{"formula": "Cl9Cs3Lu2", "sg": "R-3c", "xc": "r²SCAN+rVV10", "vibrational entropy (50 K) [J/(mol K)]": 120, "vibrational entropy (100 K) [J/(mol K)]": 269, "vibrational entropy (200 K) [J/(mol K)]": 472, "vibrational entropy (298 K) [J/(mol K)]": 602, "vibrational entropy (600 K) [J/(mol K)]": 841, "vibrational entropy (1000 K) [J/(mol K)]": 1018}
{"formula": "Cd2PCl2", "sg": "P21/c", "xc": "r²SCAN", "vibrational entropy (50 K) [J/(mol K)]": 36.5, "vibrational entropy (100 K) [J/(mol K)]": 83.5, "vibrational entropy (200 K) [J/(mol K)]": 151.0, "vibrational entropy (298 K) [J/(mol K)]": 196.5, "vibrational entropy (600 K) [J/(mol K)]": 280.5, "vibrational entropy (1000 K) [J/(mol K)]": 343.5}
{"formula": "Co8N", "sg": "Fm-3m", "case": "+1.5% shear strain between [001] and [110]", "xc": "PBEsol+DMFT", "electronic heat capacity coefficient γ [mJ/(mol K²)]": 151.11}
{"formula": "O6SrV2", "sg": "Pnma", "xc": "r²SCAN", "volume at 300 K [Å³/atom]": 12.65, "density at 300 K [g/cm³]": 4.16, "static bulk modulus [GPa]": 78, "bulk modulus at 0 K [GPa]": 74, "bulk modulus at 300 K [GPa]": 71, "heat capacity at constant pressure at 300 K [J/(mol K)]": 168.3, "lab value": "volume = 12.49 Å³/atom (diffraction)"}
{"formula": "As2OSSr5", "sg": "P4/mmm", "xc": "r²SCAN+rVV10", "vibrational entropy (50 K) [J/(mol K)]": 58.5, "vibrational entropy (100 K) [J/(mol K)]": 151.2, "vibrational entropy (200 K) [J/(mol K)]": 279.0, "vibrational entropy (298 K) [J/(mol K)]": 361.8, "vibrational entropy (600 K) [J/(mol K)]": 513.9, "vibrational entropy (1000 K) [J/(mol K)]": 627.3}
{"formula": "CuNiSi2Zr", "sg": "I-4m2", "case": "(100) slab, t_film = 5.6 Å", "xc": "PBEsol+DMFT", "electronic heat capacity coefficient γ [mJ/(mol K²)]": 15.860}
{"formula": "AsCoTe", "sg": "Pmn21", "xc": "r²SCAN", "energy above hull [meV/atom]": 15, "cohesive energy [eV/atom]": 3.50, "states at Fermi level [per eV per atom]": 0.16, "unenhanced Sommerfeld coefficient [mJ/(mol K²)]": 1.11, "density [g/cm³]": 7.85, "formation energy with spin-orbit coupling [eV/atom]": -0.203}
{"formula": "InSnY2", "sg": "P21/m", "xc": "r²SCAN", "energy above hull [meV/atom]": 19, "cohesive energy [eV/atom]": 4.24, "states at Fermi level [per eV per atom]": 0.68, "unenhanced Sommerfeld coefficient [mJ/(mol K²)]": 6.40, "density [g/cm³]": 6.12, "formation energy with spin-orbit coupling [eV/atom]": -0.767}